DFT results

r²SCAN+rVV10 predicts that a hexagonal Hf(0001)/cubic BaSnO$_3$(110) stack, coincidence cell 2 has a minimum distance across the interface d$_{min}$ of 2.03 Å and an interfacial dipole of 0.411 eV.
r2SCAN gives hexagonal CaNi$_6$Ga$_4$ intermetallic (P-6m2) a Ni 3d orbital occupancy per atom of 8.9, a mean energy of the filled nickel 3d states measured from the Fermi level of -1.87 eV, a Ga 4s orbital occupancy per atom of 1.3, a mean energy of the filled gallium 4s states measured from the Fermi level of -6.98 eV, a Ga 4p orbital occupancy per atom of 2.5 and a mean energy of the filled gallium 4p states measured from the Fermi level of -3.53 eV.
r2SCAN predicts that Fe2Co2Al7 (C2/m) has an elongation ratio of the Wulff shape of 1.158, a Wulff shape flatness of 1.05, a relative area of the most exposed facet family in the Wulff construction of 24 %, a surface energy weighted by Wulff facet area fractions of 1.76 J/m², an E$_{form}$ (5 nm NP) of -0.116 eV/atom and a Wulff shape sphericity Ψ of 0.95.
r2SCAN gives monoclinic Cs1 F1 O3 Se1 (P2$_1$/c) an energy separation ΔE to the next valence band of 0.00 eV.
r2SCAN predicts that orthorhombic LiRh$_3$ intermetallic (Imm2) has a Rh-4d N(E$_F$) per eV per Rh atom of 0.98.
r²SCAN+rVV10 gives orthorhombic lanthanum telluride LaTe$_3$ (Cmcm) a width of the hyperbolic region of 1.90 eV and an average imaginary part of the interband relative permittivity (800–2500 nm) of 13.
r²SCAN+rVV10 shifted to the HSE06 gap gives triclinic C$_{12}$H$_9$BrN$_2$ (P-1) a real part of the refractive index at 589 nm with the electric field 49° off the a axis of 1.61, an index of refraction at 49° to the b-axis for a wavelength of 589 nm of 2.12 and a refractive index (589 nm, 19° from c) of 2.39.
r2SCAN gives CrB-type YGe a density of 5.901 g/cm³, an average distance from each atom to its closest neighbor of 2.828 Å and an average distance d$_{avg}$ from Ge to the 9 nearest atoms of 2.962 Å.
MACE-MPA-0 (machine-learned potential) predicts that tetragonal calcium magnesium selenide CaMgSe$_2$ (P4/mmm) has a lowest zone-centre optic mode frequency (negative when imaginary) of 68.27 cm^-1.
PET-OMat-S (machine-learned potential) gives Pd2Cd5Ag (Cmmm) (remark: doubtful: it relaxed to a cell whose proportions differ from the given one's by over 8%) a volume per atom of 18.9 Å3/atom.
r²SCAN with HSE06 band edges predicts that interstitial As (As$_{\mathrm{i}}$) in trigonal As2 O6 Pb1 (P-31m) has a transition level (3+/+) above E$_v$ of 1.47 eV, a transition level (3+/+) below E$_c$ of 2.39 eV, a donor level (+/0) above E$_v$ of 2.28 eV, a donor level (+/0) below E$_c$ of 1.58 eV, an acceptor level (0/-) above E$_v$ of 2.83 eV and an acceptor level (0/-) below E$_c$ of 1.03 eV.
Measurements on Ga2SeTe2 (defect zincblende with ordered vacancy planes, F-43m) find a band gap of 1.22 eV (optical transmission and reflectance). HSE06 predicts that Ga2SeTe2 (R-3m) has a theoretical energy band gap of 0.00 eV.
r2SCAN predicts that tetragonal silver magnesium tin sulfide Ag$_2$MgSnS$_4$ (I-42m) has a volume per atom of 23.9 Å3/atom.
r2SCAN gives Be10O7N2 (R3m) (temperature: 300, grain: 20) a lattice contribution to the thermal conductivity at 300 K, maximized over direction (Boltzmann equation, r2SCAN functional) of 146.87 W/(m·K), an isotopically pure average lattice thermal conductivity at 300 K (r2SCAN, BTE) of 119.90 W/(m·K), a r2SCAN BTE 4ph share of heat-carrying phonon scattering at T = 300 K of 4.3 %, a phonon mean free path at which the normalized cumulative κ$_L$ reaches 0.5 (BTE with r2SCAN, T = 300 K) of 52.8 nm, an a-axis lattice thermal conductivity at 300 K (r2SCAN, phonon BTE) of 146.87 W/(m·K) and a component of the lattice thermal conductivity tensor along b at 300 K (DFT-r2SCAN, BTE) of 146.87 W/(m·K).
MACE-MPA-0+D3(BJ) (machine-learned potential) predicts that orthorhombic ordered Mg$_{0.5}$Cd$_{0.5}$Se$_{0.5}$Te$_{0.5}$ (I2$_1$2$_1$2$_1$) has a ΔE$_f$ of -0.73 eV/atom.
PBEsol predicts that trigonal zirconium tin oxide ZrSn$_2$O$_6$ (P-31m) has a lowest zone-centre optic mode frequency (negative when imaginary) of 99.10 cm^-1, a mean high-frequency relative permittivity of 4.800, a directionally averaged long-wavelength refractive index of 2.191 and a birefringence (n$_e$ − n$_o$) of -0.055.
r2SCAN gives trigonal Zn$_8$GaAl$_6$ intermetallic (P-3) an Al quadrupolar coupling constant C$_Q$ (absolute value) of 4.18 MHz and a highest Al NQR frequency of 1.18 MHz.
r²SCAN+rVV10 with HSE06 band edges gives Cl replacing O (ClO) in monoclinic O3 Se1 Sr1 (P2$_1$/c) (Wyckoff 4e, x = 0.35, y = -0.06, z = 0.77) an unpaired electron count at charge +1 of 0.00, an unpaired electron count at charge 0 of 1 and an unpaired electron count at charge -1 of 0.00.
r²SCAN+rVV10 gives a cubic BaZrO$_3$(100)/trirutile-type MgTa$_2$O$_6$(100) stack a work of separation of 1.48 J/m², a minimum distance across the interface d$_{min}$ of 1.83 Å and an interfacial dipole of -2.04 eV.
r²SCAN+U+rVV10 gives Cu5MgCl12 (C2/m) a net magnetic moment μ of 0.00 μ_B/atom.
PBEsol+DMFT predicts that tetragonal calcium manganese oxide CaMnO$_2$ (P4/mmm) (1/1 SL) (remark: not the ground state) has a long-time d-shell moment in the paramagnet (maximum over sites) of 4.868 μB and an instantaneous d-shell moment (maximum over sites) of 4.881 μB.
r²SCAN+rVV10 gives monoclinic Si1 Te6 Ti1 (C2/m) a second-order elastic constant C$_{11}$ of 31.0 GPa, a second-order elastic constant C$_{12}$ of 11.4 GPa, a second-order elastic constant C$_{13}$ of 10.9 GPa, a second-order elastic constant C$_{22}$ of 93.9 GPa, a second-order elastic constant C$_{23}$ of 16.9 GPa and a second-order elastic constant C$_{33}$ of 49.9 GPa.
r²SCAN+rVV10 with HSE06 band edges gives Ta(110) on TiO2-ended SrTiO3(001) (cubic perovskite structure) an n-type SBH of 0.0743 eV.
r2SCAN predicts that triclinic As2 Ir1 Si3 (P1) (remark: signs depend on the cell's orientation) has a Pockels tensor component r$_{12}$ of 0.20 pm/V, a Pockels tensor component r$_{61}$ of 0.14 pm/V, a Pockels tensor component r$_{63}$ of 0.13 pm/V, a Pockels tensor component r$_{32}$ of -0.11 pm/V, a Pockels tensor component r$_{42}$ of 0.01 pm/V and a Pockels tensor component r$_{51}$ of 0.00 pm/V.